Simulation summary

With DFT (r2SCAN), we obtain for PrGaO3 (Pnma) a volume per atom of 11.7 Å³ per atom.
Calculations on NaCa4(BO3)3 (Pm) with DFT (r2SCAN) yield a volume per atom of 11.4 Å³ per atom. When NaCa4(BO3)3 (Ama2) is measured, the volume is 11.50 Å³/atom (295 K, diffraction).
With r2SCAN+rVV10, we obtain for CsTa3Te3 (P63/m) a volume per atom of 30.5 Å³ per atom.
Calculations on NaInTe2 (I-42d) with hybrid DFT (HSE06) yield a volume per atom of 38.7 Å³ per atom. As measured, NaInTe2 (I4/mcm) has a volume of 31.53 Å³/atom (diffraction).